Calculated properties

Ni5V in P-62m, hexagonal | PBEsol+DMFT | electronic heat capacity coefficient γ 23.196 mJ/(mol K²)
Rh5Y8C12 in C2/m, monoclinic | r2SCAN | energy above hull 0.0 meV/atom | cohesive energy 6.57 eV/atom | states at Fermi level 0.20 per eV per atom | unenhanced Sommerfeld coefficient 11.8 mJ/(mol K²) | density 6.22 g/cm³
Fe2ErSi2 in I4/mmm, tetragonal, under biaxial strain of -2% in the (001) plane | PBEsol+DMFT | electronic heat capacity coefficient γ 18.305 mJ/(mol K²)
K2CeHfS4 in P2/m | r2SCAN+rVV10 | energy above hull 63 meV/atom | cohesive energy 5.03 eV/atom | states at Fermi level 0.38 per eV per atom | unenhanced Sommerfeld coefficient 7.28 mJ/(mol K²) | density 4.42 g/cm³ | formation energy with spin-orbit coupling -1.874 eV/atom
Ga2Y4Ge5 in P2/m, monoclinic | r2SCAN | energy above hull 0.0 meV/atom | cohesive energy 4.56 eV/atom | states at Fermi level 0.25 per eV per atom | unenhanced Sommerfeld coefficient 6.6 mJ/(mol K²) | density 6.10 g/cm³
B4P2AsSb in P-4m2, tetragonal | PBEsol | entropy at 298.15 K 113.52 J/(mol K)
YSc2N3 in Immm, orthorhombic | PBEsol | mean linear thermal expansion coefficient at 300 K 8.757 10⁻⁶/K | mean Grüneisen parameter at 300 K 1.913 | heat capacity at constant pressure at 300 K 120.18 J/(mol K) | entropy at 298.15 K 106.62 J/(mol K)
InCo2Sm in Pmma, orthorhombic | r2SCAN | states at Fermi level 0.63 per eV per atom | unenhanced Sommerfeld coefficient 5.92 mJ/(mol K²) | density 8.49 g/cm³ | net moment without 4f moments 0.00 μB per formula unit
SnAuSc in P6_3mc, hexagonal | r2SCAN | energy above hull 95 meV/atom | cohesive energy 4.33 eV/atom | states at Fermi level 0.15 per eV per atom | unenhanced Sommerfeld coefficient 1.08 mJ/(mol K²) | density 9.30 g/cm³ | formation energy with spin-orbit coupling -0.780 eV/atom
MnEuBaS3 in Cmcm, orthorhombic | r2SCAN+rVV10 | energy above hull 50 meV/atom | cohesive energy 4.88 eV/atom | states at Fermi level 0.24 per eV per atom | unenhanced Sommerfeld coefficient 3.36 mJ/(mol K²) | density 4.78 g/cm³
Na4ThNp3S8 in R-3m | r2SCAN | energy above hull 20 meV/atom | cohesive energy 4.86 eV/atom | states at Fermi level 0.35 per eV per atom | unenhanced Sommerfeld coefficient 13.3 mJ/(mol K²) | density 5.59 g/cm³ | formation energy with spin-orbit coupling -1.884 eV/atom
Sn in P63/mmc | r2SCAN | energy above hull 247 meV/atom | cohesive energy 3.01 eV/atom | states at Fermi level 0.53 per eV per atom | unenhanced Sommerfeld coefficient 1.26 mJ/(mol K²) | density 7.26 g/cm³ | formation energy with spin-orbit coupling 0.253 eV/atom; vs experiment: Sn (I41/amd): cohesive energy = 301.2 kJ/mol (enthalpy of atomisation), Sommerfeld coefficient = 1.78 mJ/(mol K²) (from the heat capacity); Sn (grey, Fd-3m): formation enthalpy = -2.1 kJ/mol, or -0.0218 eV/atom (relative to white Sn); Sn (phase not stated): density = 7.3 g/cm³ (293 K, higher of two allotrope values)
GaPt8La3 in R3m, rhombohedral | r2SCAN | energy above hull 59 meV/atom | cohesive energy 6.03 eV/atom | states at Fermi level 0.61 per eV per atom | unenhanced Sommerfeld coefficient 17.3 mJ/(mol K²) | density 14.41 g/cm³ | formation energy with spin-orbit coupling -0.996 eV/atom
PdRhSb in P4/nmm, tetragonal | r2SCAN | energy above hull 0.0 meV/atom | cohesive energy 4.49 eV/atom | states at Fermi level 0.16 per eV per atom | unenhanced Sommerfeld coefficient 1.14 mJ/(mol K²) | density 10.43 g/cm³ | formation energy with spin-orbit coupling -0.452 eV/atom
SnBa in Cmcm, orthorhombic | a learned potential, harmonic, on a structure that the potential relaxed and DFT didn't | ratio of the lowest phonon gap's upper edge to its lower (1 if there is no gap) by a learned potential 1.21 | zero-point energy by a learned potential 16.0 meV per atom | vibrational entropy at 298 K by a learned potential 97.2 J/(mol K)
SrCu2S4 in I41/a | PBEsol+DMFT | electronic heat capacity coefficient γ 4.662 mJ/(mol K²)